Calculated properties

BaMgTaN3 (space group Cmcm) | HSE06 | calculated minimum direct band gap: 2.84 eV | bandgap calculated with spin–orbit coupling (SOC): 2.62 eV | calculated direct band gap with SOC: 2.82 eV
sinoite (Si2ON2) | HSE06 | calculated minimum direct band gap: 6.70 eV
Na3Ca4(PO4)3(TeO3) (space group P63) | HSE06 | calculated minimum direct band gap: 6.26 eV
spinel-type K2Zn(CN)4 | HSE06 | calculated minimum direct band gap: 7.94 eV
CH4FrN3 (space group Pnma, No. 62) | r²SCAN+rVV10 | calculated minimum direct band gap: 4.24 eV | bandgap calculated with spin–orbit coupling (SOC): 4.23 eV | calculated direct band gap with SOC: 4.26 eV
ordered Hf0.75Ti0.25O2 (space group I-42m, No. 121) | HSE06 | calculated minimum direct band gap: 5.33 eV
Cs2Yb2BiAs (space group P4mm, No. 99) | HSE06 | calculated minimum direct band gap: 1.52 eV | bandgap calculated with spin–orbit coupling (SOC): 1.00 eV | calculated direct band gap with SOC: 1.02 eV
Ag3BrCl2 (space group Cc, No. 9) | HSE06 | calculated minimum direct band gap: 2.34 eV | bandgap calculated with spin–orbit coupling (SOC): 2.31 eV
Zn4Ga2TaSbN8 (space group Pm) | r2SCAN | calculated minimum direct band gap: 1.75 eV
C7H3AgN2O6 (space group P2_1/c, No. 14) | HSE06 | calculated minimum direct band gap: 2.35 eV | bandgap calculated with spin–orbit coupling (SOC): 2.32 eV
KHg5Cl11 (space group C2/m) | r²SCAN+rVV10 | calculated minimum direct band gap: 3.29 eV | bandgap calculated with spin–orbit coupling (SOC): 2.98 eV
Sr2ZnGe2O7 melilite | HSE06 | calculated minimum direct band gap: 5.03 eV | bandgap calculated with spin–orbit coupling (SOC): 5.02 eV; vs expt.: band gap 4.31 eV (powder, 295 K, diffuse reflectance)
LaCrUO6 (space group P-31c) | r²SCAN+U | calculated minimum direct band gap: 1.71 eV | bandgap calculated with spin–orbit coupling (SOC): 1.51 eV
LaSnTe3 (space group C2/m, No. 12) | r²SCAN+rVV10 | calculated minimum direct band gap: 0.27 eV | bandgap calculated with spin–orbit coupling (SOC): 0.11 eV
BaY2Te4 (space group I-42d, No. 122) | HSE06 | calculated minimum direct band gap: 1.83 eV
C4H4O4Br2 (space group C2/c, No. 15) | r²SCAN+rVV10 | calculated minimum direct band gap: 4.03 eV
Ruddlesden–Popper K3Cd2F7 | HSE06 | calculated minimum direct band gap: 6.75 eV | bandgap calculated with spin–orbit coupling (SOC): 5.55 eV
TlIrP2S7 (space group C2, No. 5) | HSE06 | calculated minimum direct band gap: 2.81 eV | bandgap calculated with spin–orbit coupling (SOC): 2.40 eV | calculated direct band gap with SOC: 2.62 eV
Ga3AsSe3 (space group Cm, No. 8) | HSE06 | calculated minimum direct band gap: 1.36 eV | bandgap calculated with spin–orbit coupling (SOC): 1.31 eV; vs expt.: Ga2.25As0.75Se2.25 (alloy, sphalerite, F-43m): band gap 1.7 eV (conductivity and Hall vs temperature)
Ca3CrN4 (space group Pnma, No. 62) | HSE06 | calculated minimum direct band gap: 2.55 eV | bandgap calculated with spin–orbit coupling (SOC): 2.55 eV
CrTi3Sb2(PO4)6 (space group P1) | r²SCAN+U | calculated minimum direct band gap: 0.58 eV | bandgap calculated with spin–orbit coupling (SOC): 0.52 eV
Na2BaZnSb2 (space group Pmc2_1, No. 26) | r²SCAN+rVV10 | calculated minimum direct band gap: 0.21 eV | bandgap calculated with spin–orbit coupling (SOC): 0.10 eV
Ga2Cr4O9 (space group P-3c1, No. 165) | HSE06 | calculated minimum direct band gap: 4.34 eV
Mn2Sc2S5 (space group P-4m2, No. 115) | r²SCAN+rVV10 | calculated minimum direct band gap: 1.13 eV
BaGa2Cl8 (space group P2/c, No. 13) | HSE06 | calculated minimum direct band gap: 5.91 eV | bandgap calculated with spin–orbit coupling (SOC): 5.91 eV
PdRe2O8 (space group P-3, No. 147) | HSE06 | calculated minimum direct band gap: 3.67 eV
Mg2ScUO6 (space group R3) | r²SCAN+U | calculated minimum direct band gap: 2.69 eV | bandgap calculated with spin–orbit coupling (SOC): 2.39 eV
LiScSeS (space group R3m, No. 160) | HSE06 | calculated minimum direct band gap: 3.16 eV | bandgap calculated with spin–orbit coupling (SOC): 1.99 eV | calculated direct band gap with SOC: 3.04 eV
zinc-blende AlAs (space group F-43m) | r²SCAN0 | calculated minimum direct band gap: 3.96 eV; vs expt.: smallest direct gap 3.14 eV (zincblende, 300 K, transmission)
Ag2BeSnTe4 (space group I-42m, No. 121) | HSE06 | calculated minimum direct band gap: 0.30 eV
Ca2YTcO6 (space group P2_1/c, No. 14) | HSE06 | calculated minimum direct band gap: 1.49 eV
Tl2GeCl4F2 (space group C2/m, No. 12) | HSE06 | calculated minimum direct band gap: 4.59 eV | bandgap calculated with spin–orbit coupling (SOC): 4.07 eV | calculated direct band gap with SOC: 4.54 eV